First-principles data

Within SevenNet-0 (machine-learned potential), rhombohedral Mg₅Se₄Te (R3m) is found to have a lowest optical phonon at the zone centre (negative if imaginary) of 33.87 cm⁻¹.
When AgF (NaCl type, Fm-3m) is measured, the formation enthalpy is -1.05 eV/atom (298 K). rock-salt silver fluoride (without spin polarization) was studied in DFT (r2SCAN), where its formation energy equals -1.1 eV per atom.
Within DFT (r2SCAN), substitutional Zn on the Au site in A15 Ta₃Au (Pm3̄n) (sublattice concentration 1/8) is found to have a substitution energy of 0.1 eV.
Within r2SCAN+rVV10, rhombohedral lithium tin trichloride (LiSnCl₃) (R3c) is found to have a field gradient Vzz (Cl) of 8.52 ×10²¹ V/m², a field gradient's asymmetry (Cl) of 0.32, a quadrupole coupling size (Cl) of 16.8 MHz and a highest NQR line (Cl) of 8.56 MHz.
In experiments on unstrained SiO2 (amorphous), the electronic permittivity is 2.13. In experiments on unstrained SiO2 (quartz, P3121), the refractive index is 1.553 (at 589.3 nm, 293 K). Within DFT-LDA, tetragonal silica (SiO₂) (I4̄2d) (+3% [110] uniaxial strain) is found to have a mean electronic relative permittivity of 2.202 and a long-wavelength refractive index (mean over directions) of 1.484.
monoclinic Pb₃BrCl₅ (C2/m) was studied in r2SCAN+rVV10, where its band centre from the valence band top (filled shells, Cl 3p) equals -2.03 eV.
Within DFT (r2SCAN), tetragonal Hf₂VFe₅B₂ (P4/mbm) is found to have a shear modulus of 154 GPa, a Young's modulus of 381 GPa, a Poisson ratio of 0.24, a density of 10.5 g/cm³ and a hydrostatic bulk modulus of 239 GPa.
Within DFT (r2SCAN), tetragonal HfNiCu (I4mm) is found to have an absorption of a small sphere in water (400 to 700 nm) of 8.7 μm²/μm³ and an absorption of a small sphere in water (700 to 1350 nm) of 6.5 μm²/μm³.
orthorhombic V₂RhPd₃ (Pmm2) was studied in DFT (r2SCAN), where its formation energy equals -0.3 eV per atom.
Within r2SCAN+U, monoclinic Co₃O₂F₄ (P2₁/c) (temp. 600 K) is found to have a frequency below which heat is carried in 100 nm grains (50%) of 97 cm-1 and a frequency below which heat is carried in 100 nm grains (90%) of 234 cm-1.
When Bi2Se3 (Pnma) is measured, the volume is 28.11 Å³/atom (diffraction). orthorhombic bismuth selenide (Pnma) was studied in r2SCAN+D4, where its volume equals 29 Å³ per atom.
the interface between TiCo₃ and 6H-SiC(0001) was studied in r2SCAN with HSE06 band edges (remark: this method failed its lab check), where its electron barrier equals 1.44 eV and its hole barrier equals 1.47 eV.
Within hybrid DFT (HSE06), cubic Ra₂LuReO₆ (Fm3̄m) is found to have a calculated band gap of 0.8 eV.
Within r2SCAN+U, monoclinic Mn₂FeSbO₆ (P2₁/c) (temp. 600 K) is found to have a median free path (heat carriers) of 5.6 nm, a median speed (heat carriers) of 3.1 km/s and a median lifetime (heat carriers) of 2.0 ps.
AlPS4 (P-42c) was studied in r2SCAN and r2SCAN+rVV10 (remark: signs depend on the cell's orientation), where its ions' part of the Pockels coefficient (r41) equals -0.27 pm/V and its ions' part of the Pockels coefficient (r63) equals 0.16 pm/V.
monoclinic Na₄CuPt₃O₈ (C2/m) was studied in hybrid DFT (HSE06), where its sizes of the largest moments within atomic spheres (Cu) equals 0.72 μB.